Laboratory data

RbAuF4 (KBrF4 type, I4/mcm, Z = 4, X-ray powder diffraction) | measured | unit cell volume 452.6 Å³
La16Al13 (P-62m, Z = 1, diffraction) | measured | unit cell volume 816.7 Å³
H9C5N3Cl2 (P21/c, Z = 4, 296 K, diffraction) | measured | unit cell volume 797.7 Å³
NiS (R3m, hexagonal axes, 18 atoms per cell, diffraction) | measured | unit cell volume 251.2 Å³
Bi (α, R-3m, hexagonal axes, 6 atoms per cell, 298 K, hexagonal cell, average of several determinations) | measured | unit cell volume 212.3 Å³
Li3N (P63/mmc, Z = 2, experimental value quoted from Beister et al. 1988) | measured | unit cell volume 68.95 Å³
Sr2CuBrO2 (R-3m, hexagonal axes, Z = 3, diffraction) | measured | unit cell volume 399.7 Å³
InSb (F-43m, Z = 4) | measured | unit cell volume 268.3 Å³